First-principles data

Zn$_7$Al$_2$O$_{14}$H$_{14}$Br$_6$F$_4$ (space group P$\bar{1}$, No. 2) | r²SCAN+rVV10 | theoretical density: 3.64 g/cm^3 | formation energy ΔE$_{cp}$ relative to the most competing phases: 22 meV atom⁻¹ | cohesion energy: 3.76 eV atom⁻¹
fluorcaphite (SrCa$_4$(PO$_4$)$_3$F) | r²SCAN | theoretical density: 3.43 g/cm^3 | formation energy ΔE$_{cp}$ relative to the most competing phases: 4 meV atom⁻¹ | cohesion energy: 5.89 eV atom⁻¹
amorphous Ti50Zr50 oxide | r²SCAN+rVV10 (remark: a learned potential made the glass) | density (d): 4.792 g/cm^3 | Young modulus: 131.861 GPa | mean cation coordination number: 6.137 | bond length (mean): 2.046 Å | energy of formation from the elements: -3.484 eV atom⁻¹
Na2Ga2S3Se (space group R3m) | r²SCAN+D3(BJ) | theoretical density: 2.979 g/cm^3 | mean nearest-neighbor separation: 2.484 Å | lattice constant a: 3.791 Å | unit-cell edge length c: 48.45 Å | mean distance d$_{avg}$ of the 4 nearest atoms from the Na site: 2.790 Å
Sb$_2$TeSe$_2$ (space group C2/m, No. 12) | r²SCAN+rVV10 | theoretical density: 5.91 g/cm^3 | formation energy ΔE$_{cp}$ relative to the most competing phases: 14 meV atom⁻¹ | cohesion energy: 2.93 eV atom⁻¹
MoNbCN (space group C2/m) | r²SCAN | theoretical density: 8.225 g/cm^3 | mean nearest-neighbor separation: 2.127 Å | lattice constant a: 10.35 Å | b: 3.158 Å | unit-cell edge length c: 5.414 Å | conventional unit cell angle β: 101.2 deg
NbPt$_5$ (space group Cmmm, No. 65) | r²SCAN | theoretical density: 19.00 g/cm^3 | formation energy ΔE$_{cp}$ relative to the most competing phases: 15 meV atom⁻¹ | cohesion energy: 6.33 eV atom⁻¹ | DOS at the Fermi level: 0.75 per eV per atom
glassy Si-Al-O-N (cation ratio Si:Al = 67:33, N/(N+O) = 0.39) | r²SCAN+rVV10 (remark: a learned potential made the glass) | mass per unit volume: 2.86 g/cm^3
As$_4$Te$_4$ICl$_3$ (space group R3m, No. 160) | r²SCAN+rVV10 | theoretical density: 5.02 g/cm^3 | formation energy ΔE$_{cp}$ relative to the most competing phases: 12 meV atom⁻¹ | cohesion energy: 2.63 eV atom⁻¹
glassy Ta$_{0.53}$La$_{0.21}$Si$_{0.18}$Ti$_{0.08}$O$_x$ | r²SCAN+rVV10 (remark: a learned potential made the glass) | mass per unit volume: 6.29 g/cm^3
Pd$_5$Ag$_4$Al (space group Cmmm, No. 65) | r²SCAN | theoretical density: 10.49 g/cm^3 | formation energy ΔE$_{cp}$ relative to the most competing phases: 24 meV atom⁻¹ | cohesion energy: 3.83 eV atom⁻¹ | DOS at the Fermi level: 0.43 per eV per atom
ordered GaP$_{0.6}$As$_{0.4}$ (space group Imm2, No. 44) | r²SCAN | theoretical density: 4.630 g/cm^3 | mean nearest-neighbor separation: 2.376 Å | lattice constant a: 3.921 Å | b: 19.58 Å | unit-cell edge length c: 5.525 Å | mean distance d$_{avg}$ of the 4 nearest atoms from the Ga site: 2.398 Å
glassy Ge–Sb–S (21 at.% Ge, 15 at.% Sb and 64 at.% S) | a learned potential | mass per unit volume: 3.049 g/cm^3 | number density n: 33.978 atoms/nm³ | average coordination number: 2.592
V$_2$RuSi (space group P4$_1$22, No. 91) | r²SCAN | theoretical density: 7.53 g/cm^3 | formation energy ΔE$_{cp}$ relative to the most competing phases: 29 meV atom⁻¹ | cohesion energy: 5.68 eV atom⁻¹ | DOS at the Fermi level: 0.61 per eV per atom
LuTa$_2$Ge$_2$ (space group I4/mmm, No. 139) | r²SCAN | theoretical density: 11.95 g/cm^3 | mean nearest-neighbor separation: 2.647 Å | lattice constant a: 3.999 Å | unit-cell edge length c: 11.86 Å | mean distance d$_{avg}$ of the 8 nearest atoms from the Lu site: 3.075 Å
perovskite SrHfS$_3$ (space group Pnma, No. 62) | r²SCAN | theoretical density: 5.17 g/cm^3 | formation energy ΔE$_{cp}$ relative to the most competing phases: 7 meV atom⁻¹ | cohesion energy: 5.49 eV atom⁻¹
CuAl (space group P4/nmm, No. 129) | r²SCAN (remark: elastically unstable) | theoretical density: 5.67 g/cm^3 [experiment: CuAl (body-centered orthorhombic): density 5.13 g/cm³]
Nb7Ga24Bi (space group P4/mmm) | r²SCAN | theoretical density: 8.04 g/cm^3 | formation energy ΔE$_{cp}$ relative to the most competing phases: 133 meV atom⁻¹ | cohesion energy: 3.78 eV atom⁻¹ | DOS at the Fermi level: 0.25 per eV per atom
V$_9$Nb$_4$ (space group R$\bar{3}$m, No. 166) | GGA-PBEsol | theoretical density: 7.243 g/cm^3 | mean nearest-neighbor separation: 2.549 Å | lattice constant a: 4.953 Å | unit-cell edge length c: 26.87 Å | mean radius of the first coordination shell around the niobium site: 2.933 Å
Ni9CdIn2 (space group P-3m1) | r²SCAN | theoretical density: 9.540 g/cm^3 | mean nearest-neighbor separation: 2.606 Å | lattice constant a: 5.227 Å | unit-cell edge length c: 6.403 Å | mean distance d$_{avg}$ of the 12 nearest atoms from the Ni site: 2.614 Å
cubic GeTe (space group Fm-3m) | r²SCAN | theoretical density: 6.23 g/cm^3 | formation energy ΔE$_{cp}$ relative to the most competing phases: 70 meV atom⁻¹ | cohesion energy: 3.07 eV atom⁻¹ [experiment: density 6.19 g/cm³ (β, cubic); GeTe (R3m): cohesive energy 589 kJ/mol (heats of formation)]
NiNbF8 (space group C2/m) | r²SCAN+U+rVV10 | theoretical density: 4.12 g/cm^3 | formation energy ΔE$_{cp}$ relative to the most competing phases: 96 meV atom⁻¹
Sc$_3$ZrTc$_8$ (space group P3m1, No. 156) | r²SCAN | theoretical density: 8.30 g/cm^3 | formation energy ΔE$_{cp}$ relative to the most competing phases: 0 meV atom⁻¹ | cohesion energy: 5.99 eV atom⁻¹ | DOS at the Fermi level: 1.06 per eV per atom
glassy Zn$_{0.42}$Ge$_{0.25}$In$_{0.17}$Al$_{0.16}$O$_x$ | r²SCAN+rVV10 (remark: a learned potential made the glass) | mass per unit volume: 5.12 g/cm^3
glassy indium gallium zinc oxide (In$_{0.73}$Ga$_{0.18}$Zn$_{0.09}$O$_{1.455}$) | r²SCAN+rVV10 (remark: a learned potential made the glass) | density (d): 6.546 g/cm^3 | Young modulus: 117.194 GPa | mean cation coordination number: 5.350 | bond length (mean): 2.110 Å | energy of formation from the elements: -1.806 eV atom⁻¹
amorphous Si94Zr6 oxynitride with 93% N | r²SCAN+rVV10 (remark: a learned potential made the glass) | density (d): 3.235 g/cm^3 | Young modulus: 252.767 GPa | mean cation coordination number: 4.133 | bond length (mean): 1.779 Å | energy of formation from the elements: -1.245 eV atom⁻¹
Mn$_5$As$_4$ (space group Cmc2$_1$, No. 36) | r²SCAN | theoretical density: 6.12 g/cm^3 | formation energy ΔE$_{cp}$ relative to the most competing phases: 22 meV atom⁻¹ | cohesion energy: 3.48 eV atom⁻¹ | DOS at the Fermi level: 0.35 per eV per atom
Al2SeSH2 (space group P1) | r²SCAN+D3(BJ) | theoretical density: 2.316 g/cm^3 | mean nearest-neighbor separation: 1.809 Å | lattice constant a: 3.650 Å | b: 6.313 Å | unit-cell edge length c: 11.00 Å | average distance d$_{avg}$ from Se to the 3 nearest atoms: 2.432 Å
α-BeCl$_2$ (space group Ibam, No. 72) | r²SCAN+D3(BJ) | theoretical density: 2.049 g/cm^3 | mean nearest-neighbor separation: 2.026 Å | b: 9.684 Å | unit-cell edge length c: 5.201 Å | mean distance d$_{avg}$ of the 2 nearest atoms from the Cl site: 2.026 Å [experiment: density 1.899 g/cm³ (orthorhombic, 298 K), a = 5.285, b = 9.807, c = 5.227 Å (diffraction, on the paper's own axes)]
rock-salt RbF (space group Fm$\bar{3}$m, No. 225), +1% strain applied along the [110] axis | GGA-PBEsol | theoretical density: 3.923 g/cm^3 | mean nearest-neighbor separation: 2.800 Å | shortest F–neighbor distance in the first coordination shell: 2.800 Å | longest center-to-vertex distance in the F coordination polyhedron: 2.810 Å | mean lateral strain ε$_{lat}$: -0.338 % [experiment: unstrained RbF (NaCl structure, Fm-3m): density 3.8665 g/cm³]
Ca2MgZn (space group Fm-3m) | r²SCAN | theoretical density: 2.55 g/cm^3 | formation energy ΔE$_{cp}$ relative to the most competing phases: 66 meV atom⁻¹ | DOS at the Fermi level: 0.70 per eV per atom
Pt$_3$Ge (space group I4/mcm, No. 140) | r²SCAN | theoretical density: 17.27 g/cm^3 | formation energy ΔE$_{cp}$ relative to the most competing phases: 262 meV atom⁻¹ | cohesion energy: 5.29 eV atom⁻¹ | DOS at the Fermi level: 0.51 per eV per atom